First-principles data

Y3Ru2Ge3 in No. 63; r²SCAN; bulk modulus: 108 GPa
AgCuAl in No. 40; PET-MAD-S 1.6 (machine-learned potential); bulk modulus: 108 GPa
MnPdSeO6 in No. 163; r²SCAN+U; bulk modulus: 140 GPa
Ba2FeIr3O12 in No. 166; r²SCAN; bulk modulus: 124 GPa
Ni3Pt5 in No. 123; r²SCAN; bulk modulus: 243 GPa
Hf3N in No. 166; r²SCAN; bulk modulus: 157 GPa
SnAsTe3 in No. 160; r²SCAN; bulk modulus: 26 GPa
EuAl2Se4 in No. 66; r²SCAN+rVV10; bulk modulus: 38 GPa
Mg2NiF6 in No. 136; r²SCAN+U; bulk modulus: 111 GPa
LiV3O4 in No. 166; r²SCAN; bulk modulus: 153 GPa
BBi in No. 216; r²SCAN+rVV10; bulk modulus: 83 GPa
Sr5In2Bi6 in No. 55; r²SCAN+rVV10; bulk modulus: 33 GPa
Ti3GeC2 in No. 194; PET-OMat, Reuss's bound at 300 K, on a structure that the potential relaxed and DFT didn't; bulk modulus: 161 GPa; vs expt.: bulk modulus 169 GPa (sound velocities)
AcTaO4 in No. 14; r²SCAN; bulk modulus: 130 GPa
hcp Cd; PBE+D3; bulk modulus: 54 GPa; vs expt.: bulk modulus 46.7 GPa (300 K)
Li3Al2 in No. 166; r²SCAN; bulk modulus: 39 GPa
As2SO6 in No. 18; r²SCAN+rVV10; bulk modulus: 29 GPa
La2C2Se in No. 15; r²SCAN; bulk modulus: 74 GPa
CuBe15O16 in No. 8; r²SCAN; bulk modulus: 218 GPa
ZrNbSi2Bi2 in No. 99; GGA-PBEsol; bulk modulus: 115 GPa
CsTl in No. 70; r²SCAN; bulk modulus: 10 GPa
SrLa2Mn2O7 in No. 139; r²SCAN+U; bulk modulus: 158 GPa
chalcopyrite AgGaTe2; GGA-PBEsol; bulk modulus: 49 GPa; vs expt.: bulk modulus 41.21 GPa (powder)
MgCrRh2 in No. 123; r²SCAN; bulk modulus: 155 GPa